Within DD-RSH-CAM, a vacant tellurium site in CdZnTe₂ (Cm) (at (0.31, 0, 0.32), Wyckoff 2a) (remark: further charges may be stable) is found to have a (2+/0) defect level above the top of the valence band of 1.01 eV and a (2+/0) defect level below the bottom of the conduction band of 1.27 eV.
V on Ga2AsP(110) was studied in r2SCAN, where its specific interfacial energy equals 0.324 J/m2.
Within r2SCAN, the AlAs(110)–Ni₃Sb interface is found to have a specific interfacial energy of 0.91 J/m2.
Mg₂Ir₂Ga₃ (C2/m) (ε_biax = -1.2% in the (001) plane) was studied in PBEsol, where its volume equals 16.5 Å³/atom.
In experiments on FeNi (tetrataenite, P4/mmm), the density is 8.275 g/cm³ (calculated from cell). Within r2SCAN, FeNi (Pmma) is found to have a crystal density of 8.45 g/cc.
MgNiW2O8 (P1) was studied in r2SCAN+U, where its largest phonon frequency in the Brillouin zone equals 984 cm^-1, its highest Γ-point LO phonon wavenumber equals 984 cm^-1, its phonon band centre equals 403 cm^-1, its Debye temperature from the mean lattice vibrational frequency equals 773 K, its maximum phonon gap equals 38 cm^-1 and its zero-point energy (ZPE) equals 75.0 meV atom⁻¹.
Within r2SCAN, Ca5Ga2Al3Sn (P-6m2) is found to have a minimum gallium–aluminum bond distance d_min of 2.66 angstrom, a minimum calcium–gallium bond distance d_min of 3.02 angstrom and a minimum calcium–tin bond distance d_min of 3.18 angstrom.
Within r2SCAN, Sc₃AgN (001) (I4/mcm) (Sc₂N-terminated, with ScAg beneath and, on the other side, ScAg-terminated, with Sc₂N beneath) is found to have an average surface energy of 1.42 J/m2 and a half the trace of the mean surface stress tensor (tensile positive) of 0.9 N/m.
GaBO₃ (Pnma) was studied in r2SCAN, where its hole mass along the b-axis equals 3.2 m_0, its mh* along c equals 8.2 m_0 and its effective hole mass parallel to a equals 10 m_0.
Li2Sn(OH)6·2H2O (P21/c) was studied in r2SCAN, where its EFG tensor eigenvalue Vzz for Li equals 0.075 ×10²¹ V/m², its EFG asymmetry (Li) equals 0.94, its absolute value of eQV_zz/h at the lithium nucleus equals 0.072 MHz, its maximum lithium nuclear quadrupole resonance (NQR) frequency equals 0.041 MHz, its EFG tensor eigenvalue Vzz for Sn equals 3.53 ×10²¹ V/m² and its EFG asymmetry (Sn) equals 0.55.
Within r2SCAN, Sr₂ZnTe₂F₂ (P4̄m2) is found to have a stiffness coefficient c11 of 103 GPa, a stiffness coefficient c12 of 20.6 GPa, a stiffness coefficient c13 of 35.8 GPa, a stiffness coefficient c33 of 64.3 GPa, a stiffness coefficient c44 of 30.7 GPa and a stiffness coefficient c66 of 21.5 GPa.
BaNdAgTe₂Se (Cmcm) was studied in r2SCAN+rVV10, where its effective mass of electrons equals 0.53 m_0.
Measurements on MnPSe3 (R-3) find a band gap of 2.29 eV (295 K, optical transmission). Within HSE06, MnPSe₃ (C2/m) is found to have a calculated band gap Eg of 2.26 eV.
Within rVV10, CaH₂Te₂ (P3̄m1) is found to have a harmonic average of the effective mass of holes over crystal directions of 0.512 m_0, a Voigt–Reuss–Hill shear modulus of 5.29 GPa, a Young's modulus (Voigt–Reuss–Hill average) of 14.24 GPa, an elastic stiffness c11 of 26.70 GPa and an elastic stiffness c12 of 18.48 GPa.
Within r2SCAN, Sc₄Au₃In (R3̄m) is found to have a ΔEf of -0.77 eV/atom.
Within r2SCAN, Pd₄Cu₃Si (I4/mmm) is found to have an EFG tensor eigenvalue Vzz for Pd of 3.84 ×10²¹ V/m², an EFG asymmetry (Pd) of 0.59, an absolute value of eQV_zz/h at the palladium nucleus of 61.2 MHz, a maximum palladium nuclear quadrupole resonance (NQR) frequency of 17.3 MHz, an EFG tensor eigenvalue Vzz for Si of 0.66 ×10²¹ V/m² and an EFG asymmetry (Si) of 0.00.